Task: estimate the HSE06 hybrid DFT result for an Al-site vacancy neighboring a Si-for-Al substitution (VAl–SiAl) in AlN (remark: v_Al can rearrange into a lower defect).
Answer: binding energy (positive if they attract) (Si_Al(+1) + v_Al(+1) → Si_Al–v_Al(+2)) -0.43 eV, binding energy (positive if they attract) (Si_Al(+1) + v_Al(0) → Si_Al–v_Al(+1)) 0.35 eV, binding energy (positive if they attract) (Si_Al(+1) + v_Al(-1) → Si_Al–v_Al(0)) 1.04 eV, binding energy (positive if they attract) (Si_Al(+1) + v_Al(-2) → Si_Al–v_Al(-1)) 1.40 eV and binding energy (positive if they attract) (Si_Al(+1) + v_Al(-3) → Si_Al–v_Al(-2)) 1.83 eV

Task: estimate the GGA-PBEsol result for monoclinic InGaBAlP₄ [#6] (-2.4% axial strain in the [001] direction) (remark: without LO-TO splitting).
Answer: highest zone-center phonon frequency 647 cm⁻¹

Q: What does HSE06 hybrid DFT give for an As-site vacancy (VAs) in orthorhombic Ca₅Sn₂As₆ [#55] (4h position, fractional coordinates 0.07, 0.39, 0.5) (remark: further charges may be stable)?
A: The transition level above valence band (+1/0) is 0.80 eV and the transition level below conduction band (+1/0) is 0.00 eV.

Q: What does r2SCAN+rVV10 give for Dy6FeTe2 [P-62m]?
A: The volume is 26.2 Å³ per atom.
In experiments on Dy6FeTe2 (P-62m), the volume is 26.18 Å³/atom (diffraction).

Q: What does r2SCAN+rVV10 give for orthorhombic Sr₂InTeSe₅ [#36]?
A: The mean Bader charge (Sr) is 1.54 e, the mean Bader charge (In) is 1.08 e, the mean Bader charge (Te) is 0.62 e and the mean Bader charge (Se) is -0.96 e.

Task: estimate the r2SCAN meta-GGA result for LaCo2C2 [I4/mmm].
Answer: nearest neighbours (Co–C) 1.94 Å and nearest neighbours (La–C) 2.93 Å

Q: What does r2SCAN+rVV10 with HSE06 band edges give for Se vacancy in GaSe [C2/m] (site 4i at 0.34 0 0.94) (remark: further charges may be stable)?
A: The transition level above valence band (+2/0) is 0.09 eV, the transition level below conduction band (+2/0) is 2.07 eV, the transition level above valence band (0/-1) is 1.50 eV, the transition level below conduction band (0/-1) is 0.65 eV, the transition level above valence band (-1/-2) is 1.76 eV and the transition level below conduction band (-1/-2) is 0.40 eV.

Task: estimate the r2SCAN meta-GGA result for a trigonal Mg₂SiO₄(10-10) slab [#164] (top layer O, then 2 Mg, from the bulk band edges).
Answer: surface electron affinity 0.43 eV

Q: What does r2SCAN meta-GGA give for monoclinic Na₃Mg(CO₃)(PO₄) [#11]?
A: The mean on site force constant (Na) is 55 N/m, the mean on site force constant (Mg) is 170 N/m, the mean on site force constant (C) is 911 N/m, the mean on site force constant (P) is 1042 N/m and the mean on site force constant (O) is 361 N/m.

Q: What does HSE06 with spin–orbit coupling give for electrons in Ba2YGaTe5 [Cmc21]?
A: The highest power factor over relaxation time (300 K) is 4.0 ×10¹⁰ W/(m K² s), the highest power factor over relaxation time (600 K) is 10 ×10¹⁰ W/(m K² s) and the highest power factor over relaxation time (900 K) is 17 ×10¹⁰ W/(m K² s).

Task: estimate the r2SCAN+rVV10 result for aluminum arsenide (110) (F-43m)/InGaP₂(112) (P-4m2) [zincblende (110)], coincidence cell 4 (remark: this method missed its lab check).
Answer: valence offset (film less substrate) -0.19 eV and conduction offset (film less substrate) 0.10 eV

Task: estimate the r2SCAN meta-GGA result for TaV4Mn5 [P4/mmm].
Answer: nearest neighbours (V–Mn) 2.54 Å and nearest neighbours (Ta–Mn) 2.78 Å